DFT results

compound & space group & theory & remark & formation energy [eV per atom] & expt. \\
\hline
trirutile ZnSb₂O₆ & - & LAK & - & -1.62 & - \\
orthorhombic CdMnSSe & Pmm2, No. 25 & DFT (r2SCAN) & doubtful: it includes the strain energy of another functional's geometry & -0.87 & - \\
monoclinic Ni₄ZnSb (nickel zinc antimonide) & C2/m, No. 12 & DFT (r2SCAN) & - & -0.06 & - \\
La12Fe6Sb & Im-3 & DFT (r2SCAN) & - & 0.01 & - \\
B2 RhGa & - & BLYP & - & -0.51 & formation enthalpy = -146.4 kJ/mol, or -0.7587 eV/atom (powder, high-temperature direct synthesis calorimetry) \\
rhombohedral In₅P₄Sb & R3m, No. 160 & MACE-MPA-0 (machine-learned potential) & - & -0.18 & - \\
trigonal Ta₂MoTe₂S₄ & P3m1, No. 156 & r2SCAN+rVV10 & - & -0.88 & - \\
rhombohedral Ni-Au-Ga compound Ni₃Au₂Ga₂ & R-3m, No. 166 & DFT (r2SCAN) & - & -0.18 & - \\
tetragonal Rb₂NaInBr₆ (rubidium sodium indium bromide) & I4/m, No. 87 & r2SCAN+rVV10 & - & -1.59 & - \\
tetragonal Sc₂Sb (scandium antimonide) & I4/mmm, No. 139 & DFT (r2SCAN) & - & -0.87 & - \\
orthorhombic LaNbO₄ (lanthanum niobium oxide) & Cmc2₁, No. 36 & DFT (r2SCAN) & - & -3.46 & - \\
tetragonal Nb-Ru-Cu compound NbRuCu & I4mm, No. 107 & DFT (LDA) & doubtful: it includes the strain energy of another functional's geometry & -0.03 & - \\
monoclinic Cs₃La₂TbSe₆ (cesium lanthanum terbium selenide) & C2/m, No. 12 & r2SCAN+rVV10 & - & -2.07 & - \\
Na3Ba3SbBi2 & P-62m & vdW-DF-cx & - & -0.84 & - \\
MnCo2Sn & Fm-3m & DFT (LDA) & - & -0.06 & formation enthalpy = -62.41 kJ/mol (powder, 298 K, high-temperature direct synthesis calorimetry) \\
YAg4Sn3Te8 & R-3m & DFT (r2SCAN) & - & -0.39 & - \\